DFT results

formula, space group, expt., theory, remark, result
MgCdCl4, P2/m, -, "r2SCAN+U, scaled to measurement", -, r²SCAN+U emission energy Eem of Mn²⁺ 1.87 eV
MnPd2O6, Pm, -, r2SCAN+U, -, E_form -0.95 eV atom⁻¹
LiLaRhO4, I4/mcm, -, r2SCAN, -, volume per atom 13.1 Å³ per atom
indium(I) bromide, Pm-3m, InBr (Cmcm): formation enthalpy = -0.9084 eV/atom (298.15 K), r2SCAN+rVV10, -, E_form -0.69 eV atom⁻¹
B3N2Sb, I-4m2, -, PET-OMAD-S (machine-learned potential), -, E_form -0.05 eV atom⁻¹
CaEuAlO4, I4mm, -, r2SCAN, -, volume per atom 11.5 Å³ per atom
Li2CO3, P61, "Li2CO3 (C2/c): optical gap = 7.5 eV (roughly, between 7.1 and 7.6 eV by the onset's assumed shape, at 295 K, by reflection electron energy loss spectroscopy); Li2CO3 (monoclinic, C2/c): density = 2.11 g/cm³", PBE0, -, theoretical Eg^dir 8.31 eV; mass density 2.18 g/cm^3; ΔE vs. competing phases 16 meV atom⁻¹
Heusler LiPd2Ge, -, -, PET-MAD-S 1.6 (machine-learned potential), -, lowest Γ-point phonon frequency excluding acoustic modes (imaginary reported as negative) 118.4 cm-1
LiZnSbO4, Imma, -, r2SCAN, -, E_form -1.76 eV atom⁻¹
"selenium-doped CuI with a dopant concentration of 10^17 cm⁻³, grown at 200 °C with anion share 0.77 and a hydrogen partial pressure of 10^0 bar", -, -, VASP (PBEsol with hybrid band edges), "hydrogen from H2 or its compound with the anion, whichever gives it the lower chemical potential", log₁₀(p/cm⁻³) 18.66; decimal logarithm of the compensation charge density in cm⁻³ 16.87; supersaturation of the dopant 0.0748 eV
K4CrMoO8, P21/m, -, r2SCAN, -, volume per atom 17.5 Å³ per atom
KCdAlAs2, I-4m2, -, r2SCAN, -, mass density 4.20 g/cm^3; ΔE vs. competing phases 92 meV atom⁻¹; cohesion energy 2.74 eV atom⁻¹